Computed values

According to r2SCAN, marcasite-type OsP2 in Pnnm, No. 58 has a mean atomic volume of 14.8 A^3/atom. Measurements on OsP2 (Pnnm) find a volume of 14.64 Å³/atom (diffraction).